LiSrSbS3 (space group P21/c)
functional: r²SCAN
remark: without LO-TO splitting
highest-frequency Γ mode without LO–TO splitting: 344 cm-1

YAu5 (space group F-43m)
functional: HSE06
remark: without LO-TO splitting
highest-frequency Γ mode without LO–TO splitting: 226 cm-1

MnInCrSe3 (space group Cmcm)
functional: r²SCAN
remark: without LO-TO splitting
highest-frequency Γ mode without LO–TO splitting: 282 cm-1

CaCdSi2P4 (space group I-4)
functional: r²SCANh
remark: without LO-TO splitting
highest-frequency Γ mode without LO–TO splitting: 514 cm-1

Pt2Cu3 (space group R-3m), +1.2% (0001) biaxial strain
functional: MEAM (force field)
remark: without LO-TO splitting
highest-frequency Γ mode without LO–TO splitting: 195 cm-1

HfSn2O6 (space group P-31m), +2.4% uniaxial strain along [0001]
functional: r²SCAN
remark: without LO-TO splitting
highest-frequency Γ mode without LO–TO splitting: 717 cm-1

Bi2CuF12 (space group P-1)
functional: r²SCAN+rVV10
remark: without LO-TO splitting
highest-frequency Γ mode without LO–TO splitting: 595 cm-1

La4Ti5Si4O22 (space group C2/m)
functional: r²SCAN+U
remark: without LO-TO splitting
highest-frequency Γ mode without LO–TO splitting: 1148 cm-1

ScPtNiSn (space group F-43m)
functional: HSE06
remark: without LO-TO splitting
highest-frequency Γ mode without LO–TO splitting: 231 cm-1

Ba3La2Ti2Nb2O15 (space group P-3m1)
functional: r²SCAN
remark: has imaginary modes; without LO-TO splitting
highest-frequency Γ mode without LO–TO splitting: 828 cm-1

InGa3AlSb5 (space group R3m), +2% (0001) biaxial strain
functional: r²SCAN
remark: without LO-TO splitting
highest-frequency Γ mode without LO–TO splitting: 317 cm-1

SrNiLiGa (space group R3m)
functional: r²SCAN
remark: without LO-TO splitting
highest-frequency Γ mode without LO–TO splitting: 413 cm-1

MgCrSi4O10 (space group P4/ncc)
functional: r²SCAN+U
remark: has imaginary modes; without LO-TO splitting
highest-frequency Γ mode without LO–TO splitting: 1292 cm-1

2H-WTe2 (space group P63/mmc), +0.8% biaxial strain in the (0001) plane
functional: LDA
remark: without LO-TO splitting
highest-frequency Γ mode without LO–TO splitting: 245 cm-1

Cs2KCuF6 (space group Fm-3m), -1.6% (111) biaxial strain
functional: HSE12
remark: without LO-TO splitting
highest-frequency Γ mode without LO–TO splitting: 514 cm-1

Sn3S4Se2 (space group P3m1)
functional: r²SCAN+rVV10
remark: without LO-TO splitting
highest-frequency Γ mode without LO–TO splitting: 346 cm-1

Sc2MnS (space group Cmcm)
functional: PET-OMat-S (machine-learned potential)
remark: doubtful: it relaxed to a cell whose proportions differ from the given one's by over 8%; without LO-TO splitting
highest-frequency Γ mode without LO–TO splitting: 308 cm-1

CaRu2Sb2 (space group I4/mmm)
functional: PBEsol
remark: without LO-TO splitting
highest-frequency Γ mode without LO–TO splitting: 256 cm-1

La2Cu2Sn (space group Cmmm)
functional: PET-OMat-S (machine-learned potential)
remark: without LO-TO splitting
highest-frequency Γ mode without LO–TO splitting: 163 cm-1

Al(SeO4)F (space group C2/c)
functional: r²SCAN
remark: without LO-TO splitting
highest-frequency Γ mode without LO–TO splitting: 971 cm-1

BaCaOTe (space group P63mc)
functional: HSE06
remark: without LO-TO splitting
highest-frequency Γ mode without LO–TO splitting: 551 cm-1

GeSi8C (space group R3m), at 4 GPa
functional: PBEsol
remark: without LO-TO splitting
highest-frequency Γ mode without LO–TO splitting: 738 cm-1

Ga3AlSb4 (space group P-43m)
functional: r²SCAN+rVV10
remark: without LO-TO splitting
highest-frequency Γ mode without LO–TO splitting: 320 cm-1

IrGe (space group P6_3/mmc)
functional: PET-OMAD-S (machine-learned potential)
remark: without LO-TO splitting
highest-frequency Γ mode without LO–TO splitting: 227 cm-1

TaCoGe (space group P6_3mc)
functional: PBEsol
remark: without LO-TO splitting
highest-frequency Γ mode without LO–TO splitting: 287 cm-1

C40 chromium disilicide (space group P6_222), [0001] axis strained uniaxially by +1%
functional: r²SCAN
remark: without LO-TO splitting
highest-frequency Γ mode without LO–TO splitting: 484 cm-1
observed: CrSi2 (P6222): highest zone-centre phonon = 456 cm⁻¹ (the highest Raman-active mode, at 295 K, by Raman spectroscopy, on a single crystal)

Ba2SrHgO4 (space group P2/m)
functional: PBEsol
remark: without LO-TO splitting
highest-frequency Γ mode without LO–TO splitting: 450 cm-1

Ba2TiTaO6 (space group Fm-3m)
functional: HSE06
remark: without LO-TO splitting
highest-frequency Γ mode without LO–TO splitting: 744 cm-1

LaYO2(O2) (space group Cm)
functional: r²SCAN
remark: without LO-TO splitting
highest-frequency Γ mode without LO–TO splitting: 853 cm-1

HfVPd2Si4 (space group P4/mmm)
functional: N12
remark: without LO-TO splitting
highest-frequency Γ mode without LO–TO splitting: 342 cm-1

CsRb2KH4 (space group Cmmm)
functional: HSE06
remark: without LO-TO splitting
highest-frequency Γ mode without LO–TO splitting: 738 cm-1

aluminium orthophosphate (space group P2_1), -1.2% (001) biaxial strain
functional: HSE06
remark: without LO-TO splitting
highest-frequency Γ mode without LO–TO splitting: 1281 cm-1